Computed values

## Na3Mg2TaO6 (C2/m)
r²SCAN results
electron mass (along b): 1.5 m_e
electron mass (at 3° from the normal to the bc plane): 1.8 m_e
electron mass (at 3° from c): 3.5 m_e

## NiIrIn2 (P4/mmm)
r²SCAN results
electrons per atom (filled shells, Ni 3d): 9.0
band centre from the Fermi level (filled shells, Ni 3d): -1.82 eV
electrons per atom (filled shells, Ir 5d): 8.2
band centre from the Fermi level (filled shells, Ir 5d): -2.79 eV
electrons per atom (filled shells, In 5s): 1.0
band centre from the Fermi level (filled shells, In 5s): -7.09 eV

## amorphous N28Ti28Mg23Cu21
r²SCAN results
remark: a learned potential made the glass; the alloy has partly unmixed; some cells are partly ordered
density: 4.50 g/cm³

## PbSn2Po3 (Immm)
r2SCAN+rVV10 results
mean Bader basin volume (Pb): 29.3 Å³
mean Bader basin volume (Sn): 28.1 Å³
mean Bader basin volume (Po): 40.9 Å³

## PtAu2Al (I4/mcm)
HISS results
calculated band gap: 0.00 eV

## Co2PS3 (P21)
r²SCAN results
elastic constant (C46): -5.7 GPa

## Y6SiTe5 (C2/m)
r2SCAN+rVV10 results
formation energy: -1.54 eV per atom

## C4N6 (Cmce)
r2SCAN+rVV10 results
formation energy: 0.68 eV per atom

## BaNb2V2O11 (R-3m), Va_V×, V-rich
r²SCAN results
unrelaxed formation energy: 16.94 eV
change of net moment: 1 μB

## Eu8(CN)(CN2)3I9 (P3m1)
r2SCAN+rVV10 results
energy above hull: 4 meV/atom
cohesive energy: 4.83 eV/atom
density: 5.63 g/cm³
formation energy with spin-orbit coupling: -1.370 eV/atom

## GeNb2O5S (Cc)
r2SCANh results
calculated band gap: 1.75 eV

## InAl2N3 (Cmc21)
a calculation of effective masses (r2SCAN on HSE06's structure, without spin-orbit coupling) results
mean hole mass: 1.57 mₑ
hole mass in the lightest direction: 0.83 mₑ
hole mass in the heaviest direction: 2.92 mₑ
density-of-states mass of the holes: 2.00 mₑ
holes' distance to the next band at their edge: 0.07 eV
holes' least distance to the next band, among the states near their edge: 0.00 eV

## Zn3V2O8 (C2/c)
HSE06 results
calculated least direct gap: 4.61 eV
calculated band gap with spin-orbit coupling: 4.60 eV
observed: Zn3V2O8 (Cmce): band gap = 2.96 eV (powder, UV-vis absorption edge with integrating sphere)

## cubic C(100)/tetragonal Bi2MgO6(100) junction
r2SCAN+rVV10 with HSE06 band edges results
valence offset (film less substrate): 0.67 eV
conduction offset (film less substrate): 4.91 eV

## Y6PSe3S2 (C2/m), (010) slab, 17.7 Å film
LDA results
remark: doubtful: it includes the strain energy of another functional's geometry
surface energy: 1.23 J/m²

## La2Ni3RuSn4 (P-4m2)
r²SCAN results
resistivity times mean free path along worst axis: 43.2 ×10⁻¹⁶ Ω m²

## Al2Ti3O2N4 (R-3m)
r²SCAN results
bulk modulus: 122 GPa

## CuCoCrF6 (P-31c)
r2SCAN+U results
hole mass (in the ab plane): 16 m_e
hole mass (along c): 9.3 m_e

## BaHfOS2 (P4/mmm)
r²SCAN results
volume: 21.4 Å³ per atom

## ordered Sr0.5Ca0.5MoO4 (I-4m2)
r2SCAN shifted to the HSE06 gap results
refractive index at 589 nm (across c): 1.90
refractive index at 589 nm (along c): 2.01

## Bi2MgPdO6 (P21/c)
r²SCAN results
mean Bader basin volume (Bi): 17.1 Å³
mean Bader basin volume (Mg): 4.7 Å³
mean Bader basin volume (Pd): 10.7 Å³
mean Bader basin volume (O): 12.4 Å³

## BaNb2O6 (C2/m), -2.4% uniaxial strain along [001], other dimensions held
r²SCAN results
lowest optical phonon at the zone centre (negative if imaginary): 80.39 cm⁻¹

## CaPd2Zn9 (I41/amd)
r²SCAN results
width of hyperbolic range: 0.00 eV
mean interband ε2 from 800 to 2500 nm: 58

## Co3Al (Fm-3m)
r²SCAN results
largest atomic moment: 2.10 μB
magnetisation: 1.26 T
size of the spin polarisation at Fermi level: 58 %
lead of parallel spins over the best other order: 95 meV per magnetic atom

## K3Ag2MnCl9 (P-3m1)
r2SCAN+U+rVV10 results
mean Bader charge (K): 0.90 e
mean Bader charge (Ag): 0.81 e
mean Bader charge (Mn): 1.52 e
mean Bader charge (Cl): -0.65 e

## Mg2ZnIn (P4/mmm)
r²SCAN results
field gradient Vzz (Mg): 0.39 ×10²¹ V/m²
field gradient's asymmetry (Mg): 0.00
quadrupole coupling size (Mg): 1.88 MHz
highest NQR line (Mg): 0.564 MHz
field gradient Vzz (Zn): 0.12 ×10²¹ V/m²
field gradient's asymmetry (Zn): 0.00

## ScBi2S4Br (C2/m)
PBEsol results
remark: doubtful: it relaxed to a cell whose proportions differ from the given one's by over 8%
calculated band gap: 1.69 eV

## a-In0.65Ga0.35O1.5
r2SCAN+rVV10 results
remark: a learned potential made the glass
harmonic heat capacity (100 K): 0.176 J/(g K)
harmonic heat capacity (150 K): 0.255 J/(g K)
harmonic heat capacity (200 K): 0.316 J/(g K)
harmonic heat capacity (250 K): 0.362 J/(g K)
harmonic heat capacity (300 K): 0.394 J/(g K)
harmonic heat capacity (400 K): 0.435 J/(g K)

## rhombohedral Cr2Se3
r²SCAN results
states at the Fermi level per eV per atom of its element (Cr 3d): 0.019
states at the Fermi level per eV per atom of its element (Se 4p): 0.037

## NaBaAgSnS4 (I-4), at 2 GPa
r²SCAN results
remark: without LO-TO splitting
highest zone-center phonon frequency: 361 cm⁻¹

## Ga2Al3O8 (C2/m)
r²SCAN results
shear modulus: 86 GPa
Young's modulus: 225 GPa

## Sr3Ni2Cu2As4 (P-3m1)
r²SCAN results
unscreened plasma energy of free electrons: 2.94 eV
least unscreened plasma energy over polarisations: 0.21 eV
lowest plasmon: 14.11 eV
sunlight absorbed by an opaque piece: 60 %
daylight through a 10 nm film: 46 %
width of hyperbolic range: 0.40 eV